formula, symmetry, system, functional, remark, result, experiment
Ti3ZnIn2, "P4/mmm, No. 123", -, r2SCAN meta-GGA, -, mean Bader basin volume (Ti) 13.3 Å³; mean Bader basin volume (Zn) 19.6 Å³; mean Bader basin volume (In) 23.9 Å³, -
brucite (Mg(OH)2), -, -, r2SCAN+rVV10 shifted to the HSE06 gap, -, refractive index at long wavelengths 1.56; electronic permittivity 2.43; refractive index at 589 nm 1.57; birefringence at long wavelengths 0.036; birefringence at 589 nm 0.033; Abbe number 73, "refractive index = 1.559 (brucite, at 589 nm), electronic permittivity = 2.5 (brucite, single crystal, along c, square of measured refractive index), size of the birefringence = 0.02 (brucite, single crystal, at 589 nm)"
Ba3Te2F2, "C2/m, No. 12", -, r2SCAN+rVV10, -, energy above hull 82 meV/atom; cohesive energy 4.87 eV/atom; density 5.38 g/cm³; formation energy with spin-orbit coupling -2.947 eV/atom, -
Sr2Co(OH)6, "P2_1/c, No. 14", -, r2SCAN+U, -, energy above hull 0.0 meV/atom; density 3.90 g/cm³, -
Ag4Hg4V3O12(AsO4), "Cmc2_1, No. 36", -, HSE06 hybrid DFT, -, computed band gap with spin-orbit coupling 2.70 eV, -
Li4RhTiO6, C2, -, r2SCAN shifted to the HSE06 gap, -, computed onset above band gap 0.00 eV; onset of direct absorption at 10 per μm 1.92 eV; efficiency of an ideal solar cell 0.5 μm thick by direct absorption 24.2 %, -
PtTe2, P-3m1, -, r2SCAN+rVV10, -, plasma frequency 4.08 eV; rms Fermi velocity 6.25 ×10⁵ m/s; resistivity times mean free path 20.1 ×10⁻¹⁶ Ω m²; lowest plasma frequency 3.94 eV; highest plasma frequency 4.14 eV; resistivity times mean free path along best axis 19.8 ×10⁻¹⁶ Ω m², "plasma energy = 3.43 eV (in the basal plane, 10 K, Drude-Lorentz fit to infrared conductivity)"
HfTaWMo, "Cmm2, No. 35", in the TiTaWMo lattice, r2SCAN meta-GGA, -, electron-phonon coupling constant λ 0.664; electrons' mean free path at 300 K 5.780 nm, -
TiAsTe, "Immm, No. 71", "(001) surface plane, top layer Te, then Ti", r2SCAN meta-GGA, -, tensile surface stress averaged over directions 0.5 N/m, -
Ga5Al2P4Sb3, "R3m, No. 160", -, DFT (PBEsol), -, volume 23.8 Å³ per atom, -
KAl2GeAs, Pnma, -, r2SCAN+rVV10, -, volume 23.3 Å³ per atom, -
Sr5BiPO2, "Cm, No. 8", in the Ba5BiPO2 lattice, PBEsol+D3(BJ), -, computed band gap 0.58 eV, -
monoclinic HfO2, -, S–Ta defect pair (S(O)–Ta(Hf)), r2SCAN meta-GGA, S_O–Ta_Hf(+5) may not be converged; the host may rearrange around S_O–Ta_Hf(+5); a level of S_O–Ta_Hf may be missing, binding energy (positive if they attract) (S_O(+4) + Ta_Hf(+1) → S_O–Ta_Hf(+5)) -0.75 eV, -
Hf4Ti3In2PbB6N2, P3m1, -, r2SCAN meta-GGA, -, flatness of the equilibrium shape 9.86; share of the equilibrium shape on its main form of face 84 %; mean surface energy of the equilibrium shape 0.51 J/m², -
C10H6Br4Cl2CoN2, "P-4b2, No. 117", -, r2SCAN+rVV10, -, energy above hull 264 meV/atom; cohesive energy 4.66 eV/atom; density 2.89 g/cm³, -
MoRu2Co, "Cmcm, No. 63", -, DFT (PBEsol), -, density of states within about 0.2 eV of the Fermi level 0.704 states/eV per atom, -
Bi3TeS6, P21/m, -, r2SCAN+rVV10, -, density 5.80 g/cm³; energy above competing phases 78 meV/atom; cohesive energy 3.12 eV/atom; states at Fermi level 0.04 per eV per atom, -
Ir2Zn11, "I-43m, No. 217", -, r2SCAN meta-GGA, -, interband ε2 (0.5 eV) 57; interband ε2 (0.75 eV) 23; interband ε2 (1 eV) 11; interband ε2 (1.25 eV) 11; interband ε2 (1.5 eV) 14; interband ε2 (2 eV) 29, -
Al2In3Ga3N8, "P3m1, No. 156", -, HSE06 hybrid DFT, -, lowest optical phonon at the zone centre (negative if imaginary) 49.20 cm⁻¹, -
AgLu2AsSe2, "I-4m2, No. 119", -, optB88-vdW, -, volume 30.5 Å³ per atom, -
LaNi4Pd, "Cmmm, No. 65", -, r2SCAN meta-GGA, -, mean Bader basin volume (La) 19.6 Å³; mean Bader basin volume (Ni) 12.8 Å³; mean Bader basin volume (Pd) 18.5 Å³, -
YBiSe2, "R-3m, No. 166", -, r2SCAN+rVV10, -, formation energy -1.29 eV per atom, -
SnTe, "Pnma, No. 62", -, r2SCAN+rVV10, without LO-TO splitting, highest zone-center phonon frequency 149 cm⁻¹, -
Tl3PuCl6, "P2_1/c, No. 14", -, r2SCAN+rVV10, -, energy above hull 50 meV/atom; cohesive energy 3.58 eV/atom; density 5.68 g/cm³; formation energy with spin-orbit coupling -1.650 eV/atom, -
Cs4Au2BiAs, "Amm2, No. 38", -, r2SCAN+rVV10, -, formation energy -0.58 eV per atom, -
amorphous La0.5Hf0.4Pb0.1O1.65, -, -, r2SCAN+rVV10, a learned potential made the glass, electronic dielectric constant 4.39; static dielectric constant 24.6, -
Cu2HfGa, "Fm-3m, No. 225", -, r2SCAN meta-GGA, -, shear modulus 45.0 GPa; Young's modulus 123 GPa; Poisson ratio 0.36; density 10.8 g/cm³; hydrostatic bulk modulus 149 GPa; universal anisotropy index 1.3, -
AgGaOS, "P2_1/c, No. 14", -, r2SCAN meta-GGA, -, energy above hull 103 meV/atom; cohesive energy 3.89 eV/atom; density 5.11 g/cm³, -
Sc9C2Bi3, P-3m1, -, r2SCAN meta-GGA, "metallic, and in good metals electrons carry most of the heat", bulk over shear modulus 1.84; longitudinal sound speed 4.85 km/s; transverse sound speed 2.72 km/s; mean sound speed 3.03 km/s; Debye temperature 330 K; minimum lattice thermal conductivity 0.77 W/(m K), -
V2CrPd9, "P4/mmm, No. 123", -, r2SCAN meta-GGA, -, plasma frequency 3.44 eV; rms Fermi velocity 2.68 ×10⁵ m/s; resistivity times mean free path 12.6 ×10⁻¹⁶ Ω m²; lowest plasma frequency 2.60 eV; highest plasma frequency 3.79 eV; resistivity times mean free path along best axis 10.6 ×10⁻¹⁶ Ω m², -
Ti2Nb3Si4, P21/c, -, r2SCAN meta-GGA, "metallic, and in good metals electrons carry most of the heat", bulk over shear modulus 1.65; longitudinal sound speed 7.44 km/s; transverse sound speed 4.30 km/s; mean sound speed 4.78 km/s; Debye temperature 568 K; minimum lattice thermal conductivity 1.4 W/(m K), -
Cu2InBSe4, "I-4, No. 82", N at the Se position (N(Se)), r2SCAN with HSE06 band edges, -, transition level above valence band (0/-1) 0.09 eV; transition level below conduction band (0/-1) 1.63 eV, -